Laboratory data

Experiment gives VO2 (rutile, P42/mnm, Z = 2, high-temperature phase, above 68 C) a unit cell volume of 59.21 Å³.
Experiment gives SrCrF6 (R-3m, hexagonal axes, 24 atoms per cell, diffraction) a unit cell volume of 300.4 Å³.
Experiment gives Ag3AuTe2 (cubic petzite, I4132, 48 atoms per cell, 300 K, synchrotron powder XRD) a unit cell volume of 1118 Å³.
Experiments find that Nb (bcc, Im-3m, 2 atoms per cell, 293 K) has a unit cell volume of 36.04 Å³.
Experiments find that NaVH2O2F4 (Pna21, 40 atoms per cell, 100 K, diffraction) has a unit cell volume of 453.1 Å³.
Experiments find that Co (face-centred cubic, Fm-3m, 4 atoms per cell, 300 K, powder X-ray diffraction) has a unit cell volume of 44.58 Å³.
Experiment gives Mo3P (tetragonal alpha-V3S type, I-42m, Z = 8, 300 K, powder XRD) a unit cell volume of 462.6 Å³.
Experiment gives K2C2O5N2H4 (P21/c, 60 atoms per cell, 150 K, diffraction) a unit cell volume of 709.4 Å³.
Experiment gives CoAl (β, B2, CsCl type, Pm-3m, Z = 1, phase in Co-Al-W alloys) a unit cell volume of 23.89 Å³.
Experiments find that TiZn2O4 (alloy, Fd-3m, 56 atoms per cell, neutron diffraction) has a unit cell volume of 607.5 Å³.
Experiments find that BaGa2As2 (P21/c, 20 atoms per cell, 200 K, diffraction) has a unit cell volume of 512.4 Å³.
Experiment gives YbMo6S8 (R-3, hexagonal axes, Z = 3, diffraction) a unit cell volume of 826.1 Å³.
Experiment gives CdTe (cubic, F-43m, Z = 4, 298 K) a unit cell volume of 272.9 Å³.
Experiment gives Li (fcc, Fm-3m, 4 atoms per cell) a unit cell volume of 85.42 Å³.
Experiments find that BaP2O6 (P212121, Z = 4, diffraction) has a unit cell volume of 506.7 Å³.
Experiments find that SrPdPb (Pnma, 12 atoms per cell, Guinier powder X-ray diffraction) has a unit cell volume of 305.6 Å³.